First-principles data

| Crystal | Symmetry | System | lab value | Functional | Remark | Result |
|---|---|---|---|---|---|---|
| Nb4VS8 | P63/mmc | - | - | r2SCAN | - | density of states at the Fermi energy 0.36 per eV per atom |
| hexagonal Sr2Zn3Al | P-6m2, hexagonal | - | - | r2SCAN | metallic, and in good metals electrons carry most of the heat | bulk modulus divided by modulus of rigidity 1.91; speed of sound (longitudinal) 3.95 km/s; transverse sound velocity 2.19 km/s; average acoustic velocity 2.44 km/s; Debye characteristic temperature 247 K; κ_min 0.54 W m-1 K-1 |
| hexagonal LaH3O3 | - | (0001) surface plane, 5.7 Å thick film | - | HSE06 | - | surface energy γ 0.6 J/m^2 |
| cubic Gd2Hf2O7 | Fd-3m, cubic | - | thermal conductivity 1.8 W/(m K) (polycrystal, 295 K) | Slack's formula on r2SCAN's elastic constants | - | lattice thermal conductivity at 300 K from the Slack model 9.6 W m-1 K-1 |
| orthorhombic TiNi5 | Cmmm, orthorhombic | - | - | LDA | doubtful: it includes the strain energy of another functional's geometry | formation energy per atom -0.3 eV/atom |
| PbB4O7 | Pmn21 | - | - | r2SCAN | - | largest linear electro-optic coefficient 3.09 pm/V; (n³r)_max 22.0 pm/V; maximum n³r/ε with ε along the applied field 1.37 pm/V |
| tetragonal Na2CdSnS4 | I-4, tetragonal | - | - | r2SCAN+rVV10 | - | in-plane (ab) hole effective mass 1.5 m_e; hole mass parallel to the c-axis 0.60 m_e |
| monoclinic Cd2Ge2As3P | C2, monoclinic | - | - | HSE06 + SOC | - | thermopower S (undoped, best-conducting direction, 600 K) -420 μV/K; thermopower S (undoped, best-conducting direction, 900 K) -310 μV/K; intrinsic Seebeck coefficient along the second most conductive axis at 600 K -504 μV/K; intrinsic Seebeck coefficient along the second most conductive axis at 900 K -327 μV/K; intrinsic thermopower along the third most conductive direction at 600 K -498 μV/K; intrinsic thermopower along the third most conductive direction at 900 K -327 μV/K |
| Sn(100) [I4_1/amd] contact on AlInN2(100) [Pmc2_1] [wurtzite (11-20)] | - | - | - | r2SCAN+rVV10 with HSE06 band edges | this method failed a lab check: a barrier's change between two metals on one substrate | n-SBH 0.45 eV; p-SBH 2.07 eV |
| Ti6CN | P-31c | - | - | r2SCAN | - | SC transition temperature (mu star = 0.10) 13 K; SC transition temperature (mu star = 0.16) 7.9 K |
| cubic W2CrFe | Fm-3m, cubic | - | - | WC | doubtful | Fermi-surface average of vF 2.323 10⁵ m/s |
| tetragonal HfMnAl2 | P4/mmm, tetragonal | - | - | r2SCAN | - | interband imaginary permittivity ε″ at 3 eV 14; interband imaginary permittivity ε″ at 5 eV 9.5 |
| BaGeB2S6 | P1 | - | - | r2SCAN | - | elastic stiffness C11 114 GPa; elastic stiffness C12 20.6 GPa; elastic stiffness C13 29.6 GPa; elastic stiffness C22 102 GPa; elastic stiffness C23 16.1 GPa; elastic stiffness C33 94.4 GPa |
| Er3Si5 on Si(001), with segregated Ga | - | - | - | r2SCAN with HSE06 band edges | this method failed its lab check; 4f levels left out | n-SBH 0.19 eV; p-SBH 0.93 eV |
| trigonal K2AgRhH6 | P-3m1, trigonal | lattice parameters set to Rb2AgRhH6 values | - | WC | - | min. optical phonon freq. at Γ (imag. as negative) -33.82 cm⁻¹ |
| monoclinic Rb2Li2CeS4 | C2/m, monoclinic | - | - | r2SCAN+rVV10 | - | calculated Eg (direct) 1.32 eV |
| monoclinic V2Cr6Mn | C2/m, monoclinic | - | - | r2SCAN | - | average Bader charge of V 0.48 e; average Bader charge of Cr -0.09 e; average Bader charge of Mn -0.44 e |
| hexagonal NbCoGa | P6_3/mmc, hexagonal | - | - | r2SCAN | - | L* 81; redness (a*) -1; yellowness (b*) 5; metric chroma C*ab 5 |
| triclinic Mo3S4 | P-1, triclinic | (010) surface plane, outermost layer S, subsurface S, 2 Mo and 2 Mo and, on the other side, outermost layer S, subsurface S, 2 Mo and S | - | r2SCAN | - | mean E_surf 1.18 J/m^2; average isotropic surface stress (positive = tensile) 0.9 N/m |
| monoclinic Cs2TcBr4Cl2 | C2/m, monoclinic | - | - | r2SCAN+rVV10 shifted to the HSE06 gap | - | long-wavelength index of refraction 2.00; ε_inf 4.00; refractive index at 589 nm 2.12; long-wavelength birefringence 0.104; birefringence (λ = 589 nm) 0.151; Abbe number (νd) 8.7 |
| YScAs | P4/nmm | - | - | r2SCAN | - | Sc–Sc nearest-neighbor distance 2.91 Å; nearest-neighbour Sc–As distance 2.92 Å; nearest-neighbour Y–As distance 3.00 Å |
| cubic HfMnRuIr | F-43m, cubic | - | - | r2SCAN | - | formation energy per atom -0.6 eV/atom |
| CaBi2NpO8 | Cmmm | 237Np Mössbauer spectrum | - | r2SCAN | - | chemical isomer shift of neptunium with respect to NpAl2 -59 mm/s |
| NiPtCuAl3 | Pmm2 | at 2.5 GPa | - | r2SCAN | - | density of states N(E) averaged over approximately EF ± 0.2 eV 0.403 states/eV per atom |
| hexagonal VPtGa | P6_3/mmc, hexagonal | - | - | r2SCAN | not the ground state; doubtful | formation energy per atom -0.5 eV/atom |
| tetragonal BaPt2Cd4 | P4_2/mnm, tetragonal | substitutional Hg impurity at the Cd site, 1-in-16 replacement | - | TM | doubtful: it includes the strain energy of another functional's geometry | substitution energy 0.1 eV |
| LaGa2(10-12) [P6/mmm] deposited on Ga2O3(100) [C2/m] | - | - | - | r2SCAN+rVV10 | this method failed a lab check: work of separation | W_sep 1.02 J/m^2 |
| NiPdSn | I4/mmm | - | - | PBEsol | - | density of states N(E) averaged over approximately EF ± 0.2 eV 0.686 states/eV per atom |
| Fm-3m Ca(110) on Cmce CoGe2(201) | - | - | - | r2SCAN+rVV10 | - | W_sep 2.12 J/m^2; shortest distance across the interface 2.51 Å; V_CPD -1.89 eV |
| hexagonal SrCaGa2Sn2 | P6_3/mmc, hexagonal | - | - | r2SCAN | metallic, and in good metals electrons carry most of the heat | bulk modulus divided by modulus of rigidity 1.38; speed of sound (longitudinal) 4.15 km/s; transverse sound velocity 2.52 km/s; average acoustic velocity 2.79 km/s; Debye characteristic temperature 277 K; κ_min 0.57 W m-1 K-1 |
| Sr2Cu4ZnSi3 | P-4m2 | - | - | r2SCAN | - | worst-axis ρ0λ 17.6 ×10⁻¹⁶ Ω m² |
| Ag2ZnGeTe4 | I-4 | electrons | - | HSE06 + SOC | - | peak τ-scaled power factor σS²/τ at 300 K 5.4 ×10¹⁰ W/(m K² s); peak τ-scaled power factor σS²/τ at 600 K 15 ×10¹⁰ W/(m K² s); peak τ-scaled power factor σS²/τ at 900 K 24 ×10¹⁰ W/(m K² s) |